r2SCAN+U run on LaAg8Mn7F48 in P1, No. 1 finished: calculated energy band gap = 0.1 eV
r2SCAN meta-GGA run on Ga4NPAs2 in Pmm2, No. 25 finished: relative energy E_rel (reference: P-4m2 ordering) = -5.761 meV atom⁻¹
r2SCAN+U run on Mg2MnAsO6 in P1, No. 1 finished: heat of formation = -2.2 eV atom⁻¹
QSGW with the vertex run on defect chalcopyrite ZnIn2Te4 finished: vertex-corrected QSGW band gap = 1.98 eV, lowest direct QP bandgap (QSGW incl. vertex correction) = 1.98 eV; vs measured: band gap 1.4 eV (roughly, a direct gap, at an unstated temperature, by optical absorption), smallest direct gap 1.87 eV (reflectivity)
ensemble Monte Carlo (on r2SCAN's valleys corrected by HSE06) run on Mg2HgZnTe4 in I-4, bands: hse06, direction: fastest, kelvin: 300, field: 100, length: 50 finished: electron peak velocity v_peak = 1.19 10⁷ cm/s, E-field to attain 90% of max. electron velocity = 20 kV/cm, field Ep at the maximum of the electron velocity-field characteristic = 28 kV/cm, (v_peak − vd(2E_peak))/v_peak for electrons = 24 %, v_drift (electrons, F = 100 kV/cm) = 0.73 10⁷ cm/s, average electron energy at 100 kV/cm = 0.456 eV
r2SCAN meta-GGA run on YbFe6Ge6 in P6/mmm, No. 191 finished: net spin moment = 0.0 Bohr magnetons per atom
r2SCAN+rVV10 run on Cu3NbTe3S in R3m, No. 160 finished: energy separation between the two highest valence bands = 0.17 eV
r2SCAN meta-GGA run on Ca3Cu2Zn2As4 in P-3m1, No. 164 finished: C11 = 160 GPa, C12 = 43.8 GPa, C13 = 30.8 GPa, C33 = 103 GPa, C44 = 34.3 GPa, C14 = -2.4 GPa
r2SCAN meta-GGA run on SrCu9Si4 in I4/mcm, No. 140 finished: reflectivity at 450 nm = 55 %, reflectivity at 550 nm = 59 %, reflectivity at 633 nm = 57 %, reflectivity at 650 nm = 56 %
r2SCAN with spin–orbit coupling run on CuBe2GaSe4 in I-42m, electrons finished: max. power factor/τ (T = 300 K) = 8.2 ×10¹⁰ W/(m K² s), max. power factor/τ (T = 600 K) = 27 ×10¹⁰ W/(m K² s), max. power factor/τ (T = 900 K) = 50 ×10¹⁰ W/(m K² s)
r2SCAN with HSE06 band edges run on high-pressure clinoenstatite (MgSiO3) in C2/c, No. 15, Mg-on-Si antisite, at the defect's most favorable μ limit finished: formation energy with the Fermi level at midgap = 2.22 eV
r2SCAN meta-GGA run on CsLaO2 in R-3m, No. 166, partner: Al(001) finished: r2SCAN work of adhesion to Al(001) = 0.81 J m⁻², Wad/W_coh with Al(001) (r2SCAN) = 0.38, γ_int with Al(001) (r2SCAN) = 0.65 J m⁻²
r2SCAN meta-GGA run on Ra2AgIO6 in Fm-3m, No. 225 finished: me* = 0.30 m_e
DFT (PBEsol) run on FeCu2Sn4 in I4/mmm finished: lowest ω_opt(Γ) (< 0 if imaginary) = -60.15 cm⁻¹
r2SCAN meta-GGA run on Sn7Nb12O44 in P-1, No. 2 finished: heat of formation = -2.5 eV atom⁻¹
r2SCAN meta-GGA run on Hf3Zr2In in Cmmm finished: volume = 22 Å^3/atom